First-principles data

| Compound | Space group | Case | Theory | Remark | Result | experimental value |
|---|---|---|---|---|---|---|
| potassium copper oxide (K6Cu2O5) | C2/m, no. 12 | - | r2SCAN+U | - | field gradient Vzz (Cu) 2.06 ×10²¹ V/m²; field gradient's asymmetry (Cu) 0.32; quadrupole coupling size (Cu) 11.0 MHz; highest NQR line (Cu) 5.58 MHz | - |
| titanium zinc boride (Ti3ZnB4) | P-6m2, no. 187 | - | r2SCAN | - | formation energy -0.84 eV/atom | - |
| intermetallic Fe2Ir | Cmcm, no. 63 | - | r2SCAN | - | absorption of a small sphere in water (400 to 700 nm) 12 μm²/μm³; absorption of a small sphere in water (700 to 1350 nm) 5.3 μm²/μm³ | - |
| As1 B1 Ga1 Sb1 | Cc, no. 9 | - | LDA | without LO-TO splitting | highest zone-center phonon frequency 596 cm-1 | - |
| intermetallic Y4CoGa12 | Im-3m, no. 229 | - | r2SCAN | - | unscreened plasma energy of free electrons 3.80 eV; lowest plasmon 14.38 eV; plasmonic quality −ε1/ε2 at 633 nm 0.04; sunlight absorbed by an opaque piece 35 %; daylight through a 10 nm film 15 %; mean interband ε2 from 800 to 2500 nm 56 | - |
| Si1 Ta2 Te4 | P-1, no. 2 | - | r2SCAN+rVV10 | - | density 8.30 g/cm³; energy above competing phases -22 meV/atom; cohesive energy 4.95 eV/atom | - |
| As1 Ir1 Na1 O6 | P-31c, no. 163 | - | HSE06 | - | theoretical band gap 1.64 eV | - |
| In2 Mn1 O8 Te1 | Cmmm, no. 65 | - | PBEsol | - | elastic Debye temperature 495.9 K | - |
| ReRh2Pt2 | I4/mmm | - | r2SCAN | - | field gradient's asymmetry (Re) 0.00; field gradient Vzz (Rh) 0.93 ×10²¹ V/m²; field gradient's asymmetry (Rh) 0.00 | - |
| yttrium bismuth selenide (YBiSe) | P4/nmm, no. 129 | - | r2SCAN+rVV10 | - | elastic constant (C11) 128 GPa; elastic constant (C12) 73.0 GPa; elastic constant (C13) 25.6 GPa; elastic constant (C33) 135 GPa; elastic constant (C44) 25.9 GPa; elastic constant (C66) 75.1 GPa | - |
| lithium samarium molybdenum oxide (LiSmMo2O8) | P2/c, no. 13 | - | HSE06 | - | formation energy -2.40 eV/atom | - |
| molybdenum iron aluminum silicide (MoFe3Al6Si2) | C222, no. 21 | (111)-oriented surface | r2SCAN | may be polar | surface energy 1.91 J/m2 | - |
| strontium bismuth oxide (Sr4Bi2O) | P2_1/m, no. 11 | conduction-band electrons | r2SCAN+SOC | The undoped crystal's own electrons and holes change the coefficient by 10 μV/K or more up to 10¹⁸ per cm³ at 600 K and up to 10¹⁹ at 900 K, and the second set's often at heavier doping and lower temperature too. Those values hang on the gap, and on giving electrons and holes the same relaxation time. r2SCAN usually makes a gap too narrow. HSE06 gives these bands a gap of 0.14 eV | Seebeck coefficient at 600 K (doping 1e+18 per cm³) -170 μV/K; Seebeck coefficient at 600 K (doping 1e+19 per cm³) -144 μV/K; Seebeck coefficient at 600 K (doping 1e+20 per cm³) -73 μV/K | - |
| calcium magnesium selenide (Ca3MgSe4) | P4/mmm, no. 123 | - | r2SCAN | - | bulk modulus 54 GPa | - |
| UAs2O6 | C2/m | - | MACE-MPA-0+D3(BJ) (machine-learned potential) | - | volume 13.9 Å³/atom | - |
| chalcopyrite ZnGeAs2 | I-42d, no. 122 | biaxially strained by +2.4% in the (110) plane | GW (G₀W₀@HSE06) | - | theoretical band gap 0.95 eV | unstrained ZnGeAs2 (chalcopyrite, I-42d): band gap = 1.15 eV (at Γ) |
| amorphous Al0.57Hf0.43O1.59N0.084 | - | - | r2SCAN | a learned potential made the glass | static dielectric constant 13.793 | - |
| Zn2GaO2N | P3m1 | temperature: 300 | Boltzmann equation in PET-MAD, on a structure that the potential relaxed and DFT didn't | - | share of the lattice thermal conductivity that is tunnelling between modes at 300 K by the Boltzmann equation in a learned potential 0.49 %; share of the heat-carrying phonons' scattering that is by four-phonon collisions at 300 K by the Boltzmann equation in a learned potential 9.1 %; free path beyond which half of the heat is carried at 300 K by the Boltzmann equation in a learned potential 159.6 nm; lattice thermal conductivity along a at 300 K by the Boltzmann equation in a learned potential 45.60 W/(m K); lattice thermal conductivity along b at 300 K by the Boltzmann equation in a learned potential 45.60 W/(m K); lattice thermal conductivity along c at 300 K by the Boltzmann equation in a learned potential 31.12 W/(m K) | - |
| cadmium mercury zinc sulfide (CdHg2Zn2S5) | R3m, no. 160 | - | mTASK | - | mean electron effective mass 0.20 m_e | - |
| orthorhombic GeS | Pnma, no. 62 | - | revPBE | it relaxed far from the starting structure | static dielectric constant 7.2 | static permittivity = 25.1 (along c) |
| O4 Sr1 Te1 | Pbcn, no. 60 | V_O, Wyckoff 8d, x = 0.21, y = 0.33, z = 0.13, optimal growth conditions for forming this defect | r2SCAN with HSE06 band edges | further charges may be stable | formation energy with Fermi level in mid gap 0.98 eV | - |
| intermetallic AuGa (110) surface | Pnma, no. 62 | - | LDA | - | work function 4.68 eV | - |
| Ca2 Ge1 O4 | P2_1/c, no. 14 | - | r2SCAN | - | field gradient Vzz (Ge) 4.37 ×10²¹ V/m²; field gradient's asymmetry (Ge) 0.61; quadrupole coupling size (Ge) 20.7 MHz; highest NQR line (Ge) 3.34 MHz | - |
| Co2PdPt5 | I4/mmm | +2.4% uniaxial strain along [001] | r2SCAN | - | density of states within about 0.2 eV of the Fermi level 0.779 states/eV per atom; spin polarisation near the Fermi level -20.70 %; largest spin moment on one atom 2.283 μB; uniaxial stress, positive in tension 4.608 GPa | - |